Calculated properties

compound & symmetry & system & theory & remark & result & measured \\
\hline
BAs & P63/mmc & no spin & r2SCAN+rVV10 & - & density 3.56 g/cm³; cohesive energy 4.35 eV/atom & BAs (zincblende, F-43m): density 5.22 g/cm³ (300 K) \\
a-HfO2-Al2O3 (molar ratio 73.4:26.6) & - & - & r2SCAN+rVV10 & a learned potential made the glass & Cahill-Pohl minimum thermal conductivity at 300 K 1.1 W/(m K); Cahill-Pohl minimum thermal conductivity at high temperature 1.2 W/(m K); longitudinal speed of sound 5.42 km/s; transverse speed of sound 2.80 km/s & - \\
Cs2H2FBr3 & Fmm2 & - & DFT-LDA & - & theoretical smallest direct gap 3.896 eV & - \\
C14H14CoN2O8 & P-1 & - & r2SCAN+rVV10 and HSE06 & - & highest polar longitudinal frequency 3410 cm-1 & - \\
CdI2-type MgI2 & P-3m1 & - & GGA-PBE & - & theoretical band gap 3.6 eV & - \\
Mn3Ba3N5 & P-1, #2 & - & r²SCAN & - & hole mass (at 4° from c) 1.2 m_e; hole mass (at 15° from the normal to the ac plane) 8.7 m_e; hole mass (at 22° from a) 22 m_e & - \\
Sb/GaSb (110) contact & - & - & r2SCAN with HSE06 band edges & this method failed a lab check: a barrier's change between two contacts on one III–V crystal; this method failed a lab check: a barrier's change between two nitrides or other such compounds on Si or Ge & electron barrier 0.165 eV; hole barrier 0.372 eV & Sb on GaSb: Schottky barrier for electrons 0.42 eV (300 K, n-type, highest reported value) \\
InGaAl2N4 & R-3m & at 5 GPa & DFT-LDA & - & theoretical smallest direct gap 2.470 eV & - \\
B20 GaPd & - & - & revTPSS & - & formation energy -0.7 eV/atom & formation enthalpy -143 kJ/mol (by high-temperature direct synthesis calorimetry) \\
P4/nmm NdSF(001) on P213 FeSi(100) & - & - & r2SCAN+rVV10 with HSE06 band edges & 4f levels left out & valence offset (film less substrate) -1.34 eV; conduction offset (film less substrate) -0.74 eV & - \\
RbCa2Cl5 & Immm & at 6 GPa & HSE06+BSE & - & binding energy of the lowest direct exciton 0.828 eV; refractive index at 589 nm with excitons 1.890 & - \\
Sc4YAs5 & Immm, #71 & - & r²SCAN & - & plasma frequency 2.38 eV; rms Fermi velocity 6.77 ×10⁵ m/s; resistivity times mean free path 59.7 ×10⁻¹⁶ Ω m²; lowest plasma frequency 2.36 eV; highest plasma frequency 2.40 eV; resistivity times mean free path along best axis 58.9 ×10⁻¹⁶ Ω m² & - \\
CsOH & P2_1/m, #11 & - & r2SCAN+rVV10 & - & electron mass (at 4° from the normal to the ab plane) 0.37 m_e; electron mass (at 4° from a) 0.40 m_e; electron mass (along b) 0.41 m_e & - \\
ordered Sr1.5Ca0.5Au & C2/m, #12 & - & r²SCAN & - & nearest neighbours (Au–Au) 3.00 Å; nearest neighbours (Ca–Au) 3.07 Å; nearest neighbours (Sr–Au) 3.16 Å & - \\
Co2Si/Si (001) contact & - & - & r2SCAN with HSE06 band edges & - & electron barrier 0.54 eV; hole barrier 0.58 eV & - \\
Au2MgY3 & P4/mmm, #123 & - & r²SCAN & - & field gradient Vzz (Mg) 0.28 ×10²¹ V/m²; field gradient's asymmetry (Mg) 0.00; quadrupole coupling size (Mg) 1.35 MHz; highest NQR line (Mg) 0.405 MHz & - \\
Sn3Ir2NiSc2La & Amm2, #38 & - & r²SCAN & - & theoretical band gap with spin-orbit coupling 0.00 eV & - \\
Pm-3m SrZrO3(100) on Fd-3m C(100) & - & - & r2SCAN+rVV10 & - & shortest distance across 1.39 Å & - \\
Ti5RhSb2 & I4/mcm & (110) surface, ending in 2 Ti over Sb & r²SCAN & - & work function 3.8 eV & - \\
KFr3Br4 & Cmmm, #65 & +3% strain along the [010] axis, no transverse cell relaxation & HSE & doubtful & hole mass (harmonic mean over directions) 1.409 m_e & - \\
VNi3Te2S2 & Cmm2, #35 & - & r²SCAN & - & mean Bader charge (Ni) 0.26 e; mean Bader charge (V) 1.26 e; mean Bader charge (Te) -0.24 e; mean Bader charge (S) -0.78 e & - \\
rock-salt CaS & Fm-3m, #225 & - & r²SCAN & - & specific heat at 300 K 0.649 J/(g K) & - \\
NpIn3Br7 & Cm, #8 & - & r2SCAN+rVV10 & - & electron density of states mass 7.1 m_e; effective density of conduction states at 300 K 4.8e+20 per cm³; distance to the next conduction band of its spin 0.01 eV; distance to the conduction bottom of the other spin 0.93 eV; hole mass 0.91 m_e; hole density of states mass 0.59 m_e & - \\
Ba8SrMg2 & C2/m & - & r²SCAN & - & resistivity times mean free path along worst axis 68.2 ×10⁻¹⁶ Ω m²; spin polarisation of current 3 % & - \\